Calculated properties

| Crystal | Symmetry | System | Functional | Remark | Result | expt. |
|---|---|---|---|---|---|---|
| Ir2RuW | Ama2 | - | r2SCAN | - | partial DOS of W 5d states at E_F per eV and W atom 0.24; partial DOS of Ru 4d states at E_F per eV and Ru atom 0.45; partial DOS of Ir 5d states at E_F per eV and Ir atom 0.36 | - |
| alpha-Bi2O5Se | - | - | r2SCAN+rVV10 | - | V/N 15.7 Å^3/atom | volume = 15.91 Å³/atom (293 K, diffraction) |
| SnBaS2 | Pm | - | r2SCAN+rVV10 | - | elastic tensor component C46 1.1 GPa | - |
| CaAs2S4 | R-3m | - | RS-DDH | - | theoretical direct gap E_g,dir 1.566 eV | - |
| scheelite-type KIO4 | - | - | r2SCAN+D3 | - | low-frequency dielectric constant 5.7 | static permittivity = 5.09 (scheelite structure, polycrystal, 298 K) |
| CaAl2Si2-type Cd2BaAs2 | P-3m1 | erbium replacing cadmium (Er_{Cd}), under the most favorable growth conditions for the defect | r2SCAN+rVV10 with HSE06 band edges | - | formation energy with the Fermi level at midgap 0.65 eV | - |
| La2NCl3 | Ibam | electron carriers | HSE06 + spin-orbit coupling | - | S (600 K, doping 1e+18 cm⁻³) -652 μV/K; S (600 K, doping 1e+19 cm⁻³) -455 μV/K; S (600 K, doping 1e+20 cm⁻³) -264 μV/K; S (600 K, doping 1e+21 cm⁻³) -108 μV/K | - |
| ScInS3 | Cmc21 | - | r2SCAN and r2SCAN+rVV10 | signs depend on the cell's orientation | linear electro-optic coefficient r33 4.01 pm/V; linear electro-optic coefficient r23 -2.34 pm/V; linear electro-optic coefficient r51 -1.82 pm/V; linear electro-optic coefficient r13 -1.25 pm/V; linear electro-optic coefficient r42 -1.23 pm/V | - |
| Ga4Zn3PdSr2 | P-4m2 | - | r2SCAN | - | bandwidth of hyperbolic dispersion 0.00 eV; mean interband ε″ (800–2500 nm) 36 | - |
| MoCaSr2O6 | P2_1/c | calcium on the strontium site (Ca_{Sr}), under the most favorable growth conditions for the defect | r2SCAN with HSE06 band edges | further charges may be stable | formation energy with the Fermi level at midgap 0.33 eV | - |
| UH2Cl2 | R-3m | - | r2SCAN+rVV10 | - | U 6d orbital occupancy per atom 2.3; U 5f orbital occupancy per atom 2.9; barycentre of the filled part of the U 5f band referenced to the valence band edge E_v -1.02 eV; H 1s orbital occupancy per atom 0.9; barycentre of the filled part of the H 1s band referenced to the valence band edge E_v -4.03 eV; Cl 3p orbital occupancy per atom 5.2 | - |
| InP | - | tungsten replacing indium (W_{In}) | DD-RSH-CAM | - | zero-phonon line energy E_ZPL for capture of a hole by the defect with charge 0 1.26 eV; Franck-Condon shift d_FC for capture of a hole by a center of charge 0 0.13 eV; average phonon energy for hole capture in charge state 0 23 meV; HR factor S, lower limit (h⁺ capture, charge state 0) 5.6; classical activation barrier to radiationless hole capture at a centre of charge 0 2.49 eV; peak photon energy emitted if hole capture by the 0 charge state is radiative 1.13 eV | - |